Within r2SCAN, harmonic, alpha-Li₂O is found to have a vibrational entropy at 298 K by r2SCAN of 35.7 J/(mol K), a lowest phonon among the waves that double the cell (negative if imaginary) by r2SCAN of 247 cm⁻¹, a highest phonon at Γ without the LO shift by r2SCAN of 546 cm⁻¹, a mean phonon frequency by r2SCAN of 445 cm⁻¹, a zero-point energy by r2SCAN of 82.8 meV per atom and a most imaginary phonon (negative, or 0 if there is none) by r2SCAN of 0 cm⁻¹. In experiments on it, the standard entropy is 38 J/(mol K) (cubic) and the highest zone-centre phonon is 520 cm⁻¹ (antifluorite, powder, Raman spectroscopy).

Within r2SCAN, harmonic, AlAuYb (space group Pnma) is found to have a vibrational entropy at 298 K by r2SCAN of 122.4 J/(mol K), a lowest phonon among the waves that double the cell (negative if imaginary) by r2SCAN of 29 cm⁻¹, a highest phonon at Γ without the LO shift by r2SCAN of 274 cm⁻¹, a mean phonon frequency by r2SCAN of 135 cm⁻¹, a zero-point energy by r2SCAN of 25.0 meV per atom and a most imaginary phonon (negative, or 0 if there is none) by r2SCAN of 0 cm⁻¹.

Within r2SCAN, harmonic, zincblende GaN is found to have a vibrational entropy at 298 K by r2SCAN of 32.0 J/(mol K), a lowest phonon among the waves that double the cell (negative if imaginary) by r2SCAN of 140 cm⁻¹, a highest phonon at Γ without the LO shift by r2SCAN of 546 cm⁻¹, a mean phonon frequency by r2SCAN of 422 cm⁻¹, a zero-point energy by r2SCAN of 78.5 meV per atom and a most imaginary phonon (negative, or 0 if there is none) by r2SCAN of 0 cm⁻¹. In the lab, it shows a highest zone-centre phonon of 552 cm⁻¹. In the lab, GaN (P63mc) shows a standard entropy of 36.4 J/(mol K) (at 298 K, by low-temperature heat-capacity calorimetry).

Within r2SCAN, harmonic, B₂NiW (space group Pmma) is found to have a vibrational entropy at 298 K by r2SCAN of 76.0 J/(mol K), a lowest phonon among the waves that double the cell (negative if imaginary) by r2SCAN of 28 cm⁻¹, a highest phonon at Γ without the LO shift by r2SCAN of 772 cm⁻¹, a mean phonon frequency by r2SCAN of 374 cm⁻¹, a zero-point energy by r2SCAN of 69.5 meV per atom and a most imaginary phonon (negative, or 0 if there is none) by r2SCAN of 0 cm⁻¹.

Within harmonic phonons (r2SCAN, with PBEsol's Born charges), B₂CdCu₂O₆ (space group P2₁/c) is found to have a vibrational entropy at 298 K by r2SCAN of 206 J/(mol K), a lowest phonon among the waves that double the cell (negative if imaginary) by r2SCAN of 19 cm⁻¹, a highest phonon at Γ without the LO shift by r2SCAN of 1519 cm⁻¹, a mean phonon frequency by r2SCAN of 483 cm⁻¹, a zero-point energy by r2SCAN of 89.7 meV per atom and a most imaginary phonon (negative, or 0 if there is none) by r2SCAN of 0 cm⁻¹.

K6HgSe4 (space group P63mc) was studied in r2SCAN+rVV10, harmonic, where its vibrational entropy at 298 K by r2SCAN equals 494 J/(mol K), its lowest phonon among the waves that double the cell (negative if imaginary) by r2SCAN equals 24 cm⁻¹, its highest phonon at Γ without the LO shift by r2SCAN equals 169 cm⁻¹, its mean phonon frequency by r2SCAN equals 104 cm⁻¹, its zero-point energy by r2SCAN equals 19.4 meV per atom and its ratio of the lowest phonon gap's upper edge to its lower (1 if there is no gap) by r2SCAN equals 1.

KYCu2O4 (space group P4/mmm) was studied in r2SCAN, harmonic, where its vibrational entropy at 298 K by r2SCAN equals 181.6 J/(mol K), its lowest phonon among the waves that double the cell (negative if imaginary) by r2SCAN equals 44 cm⁻¹, its highest phonon at Γ without the LO shift by r2SCAN equals 584 cm⁻¹, its mean phonon frequency by r2SCAN equals 287 cm⁻¹, its zero-point energy by r2SCAN equals 53.4 meV per atom and its most imaginary phonon (negative, or 0 if there is none) by r2SCAN equals 0 cm⁻¹.

Within r2SCAN+rVV10, harmonic, nevskite (BiSe) (space group P3̄m1) is found to have a vibrational entropy at 298 K by r2SCAN of 95.2 J/(mol K), a lowest phonon among the waves that double the cell (negative if imaginary) by r2SCAN of 10 cm⁻¹, a highest phonon at Γ without the LO shift by r2SCAN of 175 cm⁻¹, a mean phonon frequency by r2SCAN of 95 cm⁻¹, a zero-point energy by r2SCAN of 17.7 meV per atom and a ratio of the lowest phonon gap's upper edge to its lower (1 if there is no gap) by r2SCAN of 1. In experiments on BiSe (P-3m1), the standard entropy is 101.2 J/(mol K) (298.15 K, heat capacity integration) and the highest zone-centre phonon is 156 cm⁻¹ (single crystal, Raman at room temperature).

Within r2SCAN, harmonic, Cu₃Sb₄Y₃ (space group I4̄3d) is found to have a vibrational entropy at 298 K by r2SCAN of 379 J/(mol K), a lowest phonon among the waves that double the cell (negative if imaginary) by r2SCAN of 58 cm⁻¹, a highest phonon at Γ without the LO shift by r2SCAN of 204 cm⁻¹, a mean phonon frequency by r2SCAN of 133 cm⁻¹, a zero-point energy by r2SCAN of 24.8 meV per atom and a most imaginary phonon (negative, or 0 if there is none) by r2SCAN of 0 cm⁻¹.